1. Cs₂ReI₅Br (No. 107): r2SCAN+rVV10 electron effective mass 1.50 m_e
2. Sc₄CoCu₂ (No. 65): r2SCAN+SOC orbital moments (spins along a, Co) 0.043 μB
3. Ta₆W₅Rh (No. 71): r²SCAN interband ε2 (0.5 eV) 99, interband ε2 (0.75 eV) 65, interband ε2 (1 eV) 44, interband ε2 (1.25 eV) 35, interband ε2 (1.5 eV) 34, interband ε2 (2 eV) 24
4. tetragonal WO3 (P4/ncc), +1.5% uniaxial strain along [110]: r²SCAN lattice constant a 5.281 Å, lattice constant c 7.914 Å, density 6.976 g/cm³, mean distance to the nearest neighbour 1.821 Å, shortest distance from O to its first shell of neighbours 1.741 Å, longest distance from O to its first shell of neighbours 1.907 Å [expt.: unstrained WO3 (P21/c): density = 7.3 g/cm³; unstrained WO3 (P4/ncc): a = 5.288, c = 7.863 Å (diffraction)]
5. Aurivillius-phase Bi₂W₂O₉ (No. 60), substitutional F impurity at the O site (F(O)), defect on 8d at 0.25, 0.01, 0.41, under the growth conditions where it forms most easily: r2SCAN with HSE06 band edges (remark: further charges may be stable) formation energy with Fermi level in mid gap -0.69 eV
6. Mg5In4Al (P4/mmm), (110) surface, 8.9 Å film: r²SCAN work function 3.9 eV
7. MgMnGe₂O₆ (No. 15): r2SCAN+U nearest neighbours (Ge–O) 1.71 Å, nearest neighbours (Mg–O) 2.06 Å, nearest neighbours (Mn–O) 2.11 Å
8. Hf5As4 (I4/m): BEEF-vdW formation energy -0.7 eV/atom